DFT results

Within HSE06+BSE, C₄H₈N₂O₄ (space group C2/m, #12) is found to have an electron–hole binding energy of the lowest direct excitonic state of 2.795 eV and a lowest bright exciton energy of 3.582 eV. V₄KO₁₀ (space group Cmcm, #63) was studied in r2SCAN, where its cell volume per atom equals 13.2 A^3/atom. Experiment gives it a volume of 13.26 Å³/atom (diffraction). Within LDA, Te-site Br (Br_{Te}) in Sc₃As₂Te (space group P6₃/mmc, #194) (1 out of 8) is found to have a DOS near EF (about ±0.4 eV) of 0.330 states/eV per atom. ZnPd₆Cr (space group P4/mmm, #123) was studied in r2SCAN, where its cell volume per atom equals 14.6 A^3/atom. The Mössbauer hyperfine parameters of 121Sb in V₁₂Ge₃Sb (space group Pmmm, #47) was studied in r2SCAN, where its antimony isomer shift referenced to InSb equals 3.47 mm/s, its quadrupole coupling eQV_zz at the Sb site equals -1.11 mm/s, its EFG tensor eigenvalue Vzz for Sb equals 2.53 ×10²¹ V/m² and its EFG asymmetry parameter η at the Sb site equals 0.25. Within r2SCAN, Ir₃DyB₂ (space group P6/mmm, #191) is found to have a N(EF) of 0.28 per eV per atom. Ga₂Co₂Cr₃ (space group R3m, #160) was studied in r2SCAN, where its ρλ figure of merit along the worst transport axis equals 727 ×10⁻¹⁶ Ω m². Within PET-MAD-S 1.6 (machine-learned potential), Sn₈Pd₇ (space group P2/m, #10) is found to have a bulk modulus of 85 GPa. Within r2SCAN, interstitial N adjacent to C-site O (Nᵢ–O_{C}) in 4H-carborundum (space group P6₃mc, #186) (remark: O_C–N_i(+1) can rearrange into a lower defect; O_C–N_i can rearrange into a lower defect; N_i can rearrange into a lower defect) is found to have a binding energy Eb for O_{C} (q = +2) + Nᵢ (q = -1) → (O_{C}-Nᵢ) (q = +1) (energy released on pairing) of 2.90 eV. Within r2SCAN, Pt₅Sc₃ (space group Cmmm, #65) is found to have an average atomic basin volume of scandium from Bader analysis of 9.5 Å³ and an average atomic basin volume of platinum from Bader analysis of 21.0 Å³. Within r2SCAN, AlZn₂Y₃ (space group P4/mmm, #123) (remark: metallic, and in good metals electrons carry most of the heat) is found to have a bulk/shear modulus ratio of 1.66, a P-wave velocity VP of 4.82 km/s, a transverse wave speed cT of 2.79 km/s, a Debye velocity of 3.10 km/s, a θD of 324 K and a κL,min of 0.72 W/(m·K). Within r2SCAN+U+rVV10, WNaKCl₆ (space group P3̄1c, #163) is found to have a ΘCW of -0.17 K. Within r2SCAN, the monoclinic indium orthovanadate(110) surface (space group C2/m, #12) (outermost layer O, subsurface O and In) is found to have a surface formation energy of 0.46 J/m2. CuNbGeSi (space group P4/nmm, #129) was studied in r2SCAN, where its bulk modulus equals 161 GPa. Within r2SCAN+rVV10, SnBr₂F₂ (space group C2/c, #15) is found to have a density ρ of 4.23 g/cm3, a decomposition energy ΔEd (compound minus competing phases) of 10 meV atom⁻¹ and an atomization energy per atom of 3.35 eV atom⁻¹. Ag2Cr2TiS6 (space group P-31m) was studied in r2SCAN, where its maximum phonon wavenumber equals 374 1/cm, its highest Γ-point LO phonon wavenumber equals 364 1/cm, its average phonon frequency equals 202 1/cm, its Debye temperature from the mean lattice vibrational frequency equals 387 K, its maximum phonon gap width Δω_max equals 25 1/cm and its zero-point energy equals 37.5 meV atom⁻¹.